Sr7Zr(BO3)6 (space group R-3) was studied in r²SCAN (remark: without LO-TO splitting), where its highest zone-center phonon equals 1367 cm-1.
Au2B2Se3S (space group C2) was studied in r²SCAN (remark: has imaginary modes; without LO-TO splitting), where its highest zone-center phonon equals 589 cm-1.
Ba6Se3TeS2 (space group C2/m) was studied in GGA-PBEsol (remark: without LO-TO splitting), where its highest zone-center phonon equals 181 cm-1.
Within r²SCAN+rVV10, CuZrF6·4H2O (space group P21/c) (remark: without LO-TO splitting) is found to have a highest zone-center phonon of 3582 cm-1.
MgCd2S3 (space group Cmc21) was studied in r²SCAN (remark: without LO-TO splitting), where its highest zone-center phonon equals 341 cm-1.
Within r²SCAN, Mg4GeSe5 (space group I4/m) (+1.5% biaxial strain in the (001) plane, other dimensions held) (remark: without LO-TO splitting) is found to have a highest zone-center phonon of 214 cm-1.
Mg3Hg5S6Se2 (space group P3m1) was studied in PET-OMat-S (machine-learned potential) (remark: without LO-TO splitting), where its highest zone-center phonon equals 362 cm-1.
FeCr2SnO6 (space group R3) was studied in SevenNet-0 (machine-learned potential) (remark: without LO-TO splitting), where its highest zone-center phonon equals 628 cm-1.
K2LiScI2Br4 (space group I4/m) (+1.5% biaxial strain parallel to (110)) was studied in GGA-PBEsol (remark: without LO-TO splitting), where its highest zone-center phonon equals 271 cm-1.
ScAl2Si (space group I4/mmm) was studied in GGA-PBEsol (remark: without LO-TO splitting), where its highest zone-center phonon equals 348 cm-1.
SrCoF6 (space group R-3m) (ε_[1-100] = +2.25%, uniaxial) was studied in PET-OMat-S (machine-learned potential) (remark: without LO-TO splitting), where its highest zone-center phonon equals 581 cm-1.
SrVF6 (space group R-3m) was studied in SevenNet-0 (machine-learned potential) (remark: without LO-TO splitting), where its highest zone-center phonon equals 592 cm-1.
Experimentally, unstrained SnSb2Te4 (R-3m) has a highest zone-centre phonon of 160.9 cm⁻¹ (Raman scattering). Within rVV10, SnSb2Te4 (space group R-3m) (ε_[1-100] = -1%, uniaxial) (remark: without LO-TO splitting) is found to have a highest zone-center phonon of 154 cm-1.
CuAl4 (space group R-3m) was studied in EAM (force field) (remark: without LO-TO splitting), where its highest zone-center phonon equals 292 cm-1.
Within HSE06+D3(BJ), HfSn2S6 (space group R-3) (at 2 GPa) (remark: without LO-TO splitting) is found to have a highest zone-center phonon of 352 cm-1.
Measurements on MgO (rocksalt, Fm-3m) find a highest zone-centre phonon of 401 cm⁻¹ (powder, IR absorption). Within GGA-PBEsol, MgO (space group P3m1) (remark: without LO-TO splitting) is found to have a highest zone-center phonon of 660 cm-1.